Calculations on cubic Li12Mg3Si4 (I-43d, #220) with r2SCAN yield a hull distance of 18 meV/atom, a cohesive energy of 2.49 eV/atom, a density of states at the Fermi energy of 0.08 per eV per atom, a bare electronic specific heat coefficient γ of 3.8 mJ/(mol K²) and a mass density of 1.47 g/cm³.
With r2SCAN, we obtain for monoclinic AuSe (C2/c, #15) a hull distance of 33 meV/atom, a cohesive energy of 3.07 eV/atom, a density of states at the Fermi energy of 0.26 per eV per atom, a bare electronic specific heat coefficient γ of 1.22 mJ/(mol K²), a mass density of 10.03 g/cm³ and a formation energy with SOC of -0.092 eV/atom. When AuSe (C2/m) is measured, the formation enthalpy is -8.361 kJ/mol (powder, 298.15 K, EMF of solid-state galvanic cells).
Calculations on Hf11N12 (P-1) with r2SCAN yield a hull distance of 0.0 meV/atom, a cohesive energy of 7.45 eV/atom, a density of states at the Fermi energy of 0.22 per eV per atom, a bare electronic specific heat coefficient γ of 12.2 mJ/(mol K²), a mass density of 12.87 g/cm³ and a formation energy with SOC of -1.906 eV/atom.
Calculations on tetragonal BiCa2Pd5 (I4mm, #107) with r2SCAN yield a hull distance of 64 meV/atom, a cohesive energy of 3.92 eV/atom, a density of states at the Fermi energy of 0.54 per eV per atom, a bare electronic specific heat coefficient γ of 10.16 mJ/(mol K²), a mass density of 9.00 g/cm³ and a formation energy with SOC of -0.531 eV/atom.
With r2SCAN, we obtain for ZrAuZn (P63/mmc) a hull distance of 0.0 meV/atom, a cohesive energy of 4.06 eV/atom, a density of states at the Fermi energy of 0.46 per eV per atom, a bare electronic specific heat coefficient γ of 3.21 mJ/(mol K²), a mass density of 11.17 g/cm³ and a formation energy with SOC of -0.566 eV/atom.
With r2SCAN, we obtain for monoclinic Ca2Ga9Ni3 (C2/c, #15) a hull distance of 46 meV/atom, a cohesive energy of 3.57 eV/atom, a density of states at the Fermi energy of 0.17 per eV per atom, a bare electronic specific heat coefficient γ of 5.7 mJ/(mol K²) and a mass density of 6.65 g/cm³.
With r2SCAN, we obtain for tetragonal B2Nb5Sn (I4/mcm, #140) a hull distance of 57 meV/atom, a cohesive energy of 6.46 eV/atom, a density of states at the Fermi energy of 0.41 per eV per atom, a bare electronic specific heat coefficient γ of 7.76 mJ/(mol K²), a mass density of 8.15 g/cm³ and a formation energy with SOC of -0.483 eV/atom.
Calculations on monoclinic La7Pt4Ru (Cm, #8) with r2SCAN yield a hull distance of 26 meV/atom, a cohesive energy of 5.64 eV/atom, a density of states at the Fermi energy of 0.69 per eV per atom, a bare electronic specific heat coefficient γ of 19.6 mJ/(mol K²), a mass density of 8.81 g/cm³ and a formation energy with SOC of -0.896 eV/atom.
Calculations on monoclinic NbS (Cm, #8) with r2SCAN yield a hull distance of 92 meV/atom, a cohesive energy of 5.75 eV/atom, a density of states at the Fermi energy of 0.18 per eV per atom, a bare electronic specific heat coefficient γ of 0.84 mJ/(mol K²) and a mass density of 6.20 g/cm³.
With r2SCAN, we obtain for orthorhombic Ir2Si2Y3 (Pbcm, #57) a hull distance of 16 meV/atom, a cohesive energy of 6.19 eV/atom, a density of states at the Fermi energy of 0.47 per eV per atom, a bare electronic specific heat coefficient γ of 7.77 mJ/(mol K²), a mass density of 8.18 g/cm³ and a formation energy with SOC of -1.051 eV/atom.
Calculations on rhombohedral BaGe2Pd (R-3m, #166) with r2SCAN yield a hull distance of 22 meV/atom, a cohesive energy of 4.14 eV/atom, a density of states at the Fermi energy of 0.34 per eV per atom, a bare electronic specific heat coefficient γ of 3.24 mJ/(mol K²) and a mass density of 6.75 g/cm³.
Calculations on tetragonal InLa6Y (P4/mmm, #123) with r2SCAN yield a hull distance of 27 meV/atom, a cohesive energy of 3.93 eV/atom, a density of states at the Fermi energy of 0.99 per eV per atom, a bare electronic specific heat coefficient γ of 18.64 mJ/(mol K²) and a mass density of 6.14 g/cm³.
Calculations on orthorhombic Er2Pt (Pnma, #62) with r2SCAN (remark: 4f levels left out) yield a hull distance of 0.0 meV/atom, a density of states at the Fermi energy of 0.83 per eV per atom, a bare electronic specific heat coefficient γ of 5.91 mJ/(mol K²), a mass density of 12.25 g/cm³ and a formation energy with SOC of -1.078 eV/atom.
Calculations on tetragonal Au2Cu5Zn (I4/mmm, #139) with r2SCAN yield a hull distance of 35 meV/atom, a cohesive energy of 3.52 eV/atom, a density of states at the Fermi energy of 0.28 per eV per atom, a bare electronic specific heat coefficient γ of 5.36 mJ/(mol K²), a mass density of 12.2 g/cm³ and a formation energy with SOC of -0.055 eV/atom.
With r2SCAN, we obtain for hexagonal CdGdPd (P-62m, #189) a hull distance of 0.0 meV/atom, a cohesive energy of 3.75 eV/atom, a density of states at the Fermi energy of 0.60 per eV per atom, a bare electronic specific heat coefficient γ of 4.23 mJ/(mol K²) and a mass density of 9.47 g/cm³.
With r2SCAN, we obtain for tetragonal CrIr2Ru (P4/mmm, #123) a hull distance of 21 meV/atom, a cohesive energy of 6.17 eV/atom, a density of states at the Fermi energy of 0.71 per eV per atom, a bare electronic specific heat coefficient γ of 6.68 mJ/(mol K²), a mass density of 16.3 g/cm³ and a formation energy with SOC of -0.170 eV/atom.